Calculated properties

- Na3LiBr4 [Pm-3m]: PBEsol average volume per atom 24.7 Å3/atom
- Al$_{2}$InP$_{2}$As [I-4m2]: PET-OMAD-S (machine-learned potential) average volume per atom 22.8 Å3/atom
- AlYF$_{6}$ [Imma]: r²SCAN average volume per atom 19.1 Å3/atom
- WEuSr$_{2}$O$_{6}$ [P2$_{1}$/c]: r²SCAN average volume per atom 14.5 Å3/atom
- RbNaSiO3 [Pna21]: r²SCAN average volume per atom 14.4 Å3/atom
- CuAgCl$_{4}$ [P-1]: r²SCAN+rVV10 average volume per atom 22.7 Å3/atom
- Rh$_{5}$Y [P6/mmm]: rSCAN average volume per atom 16.6 Å3/atom; vs observed: volume 16.38 Å³/atom (diffraction)
- TiWC [R3m]: PBE average volume per atom 12.7 Å3/atom
- CaErMg2 [Fm-3m]: r²SCAN average volume per atom 28.6 Å3/atom
- ZrSiTe [P4/nmm]: PBE average volume per atom 23.3 Å3/atom; vs observed: volume 21.66 Å³/atom (295 K, diffraction)
- Th$_{3}$Si$_{3}$BH$_{2}$ [P-62m]: r²SCAN average volume per atom 18.8 Å3/atom
- SnFe$_{4}$Hf [F-43m]: r²SCAN average volume per atom 14.7 Å3/atom
- FeNiLiF$_{6}$ [Cm]: PBE average volume per atom 11.4 Å3/atom
- Co$_{4}$LuB$_{4}$ [P4$_{2}$/nmc], non-spin-polarized: r²SCAN average volume per atom 9.3 Å3/atom
- wurtzite CdS [P63mc], +1% biaxial strain in the (0001) plane: PBEsol average volume per atom 25.1 Å3/atom; vs observed: unstrained CdS (P63mc): volume 25.12 Å³/atom (diffraction)
- HfIn2SiTe [P4/nmm]: r²SCAN+rVV10 average volume per atom 23.0 Å3/atom